Computed values

Rh2PdAuNi4Ge4 in No. 107, -0.8% (001) biaxial strain
functional: PET-OMAD-S (machine-learned potential)
volume: 13.1 Å³/atom

CdAlBiS in No. 160
functional: LDA
volume: 27.1 Å³/atom

B2NP in No. 160, +1.5% (0001) biaxial strain
functional: SOGGA
volume: 8.8 Å³/atom

Y3GaTe2 in No. 12
functional: PBEsol
volume: 27.2 Å³/atom

Ti4ZrC4 in I4/m
functional: N12
volume: 11.4 Å³/atom

Sr4NBiO in No. 107
functional: MACE-MPA-0+D3(BJ) (machine-learned potential)
volume: 26.8 Å³/atom

FePd in No. 166
functional: PBEsol
volume: 13.3 Å³/atom

PtCuZn2 in Pmmn
functional: r²SCAN
volume: 13.4 Å³/atom

Mn4Fe3Ni in No. 123
functional: MEAM (force field)
volume: 11.9 Å³/atom

K4ReO5 in No. 79
functional: r²SCAN
volume: 17.6 Å³/atom

half-Heusler ScAuSn in F-43m
functional: PBEsol
volume: 22.1 Å³/atom
observed: volume 22.04 Å³/atom (diffraction)

BaAu2BiSb in No. 11
functional: r2SCAN+rVV10
volume: 27.4 Å³/atom

Cd2Sn2Sb3P in No. 5
functional: r2SCAN+rVV10
volume: 31.8 Å³/atom

KSmS2 in No. 166
functional: r2SCAN+rVV10
volume: 26.6 Å³/atom
observed: volume 26.78 Å³/atom (293 K, diffraction)

BaGaNpO6 in No. 149
functional: r²SCAN
volume: 15.9 Å³/atom

CaZnBiSb in No. 139, +1% (100) biaxial strain
functional: PET-MAD-S 1.6 (machine-learned potential)
volume: 27.3 Å³/atom

ScTaO4 in No. 119
functional: r²SCAN
volume: 13.2 Å³/atom

Ca3Ta2O8 in No. 88
functional: r²SCAN
volume: 13.1 Å³/atom

Fr2KYAt6 in No. 225
functional: r2SCAN+rVV10
volume: 52.9 Å³/atom

Tl3MnCr2S6 in No. 12
functional: r²SCAN
volume: 20.8 Å³/atom

Ba3Pt7B2 in No. 166
functional: r²SCAN
volume: 18.5 Å³/atom

CuBe in No. 166
functional: PBEsol
volume: 9.5 Å³/atom
observed: CuBe (Pm-3m): volume 9.82 Å³/atom (diffraction)

Rh5SnGe in No. 123
functional: r²SCAN
volume: 15.3 Å³/atom

Cu3Ag2In8 in No. 65
functional: r²SCAN
volume: 21.1 Å³/atom

Sr3Mg2P4 in No. 12, +1% (100) biaxial strain
functional: PET-OMat-S (machine-learned potential)
volume: 25.1 Å³/atom

Sb4O2S2TeSe in No. 2, P-1 chemical order, 67% hetero-pairs
functional: HSE06+D3
volume: 24.1 Å³/atom

NaCrP2O7 in No. 14
functional: r2SCAN+U
volume: 11.4 Å³/atom

Tl3VO4 in No. 217
functional: r²SCAN
volume: 19.1 Å³/atom

C18H20N2O14S2 in No. 2
functional: r2SCAN+rVV10
volume: 9.4 Å³/atom

Ga2TeSe2 in No. 109
functional: r2SCANh
volume: 29.0 Å³/atom
observed: volume 28.26 Å³/atom (diffraction)

Co3Al2Ga in P-3m1
functional: r²SCAN
volume: 11.3 Å³/atom

Cd3ZnSTe3 in R3m
functional: r²SCAN
volume: 30.9 Å³/atom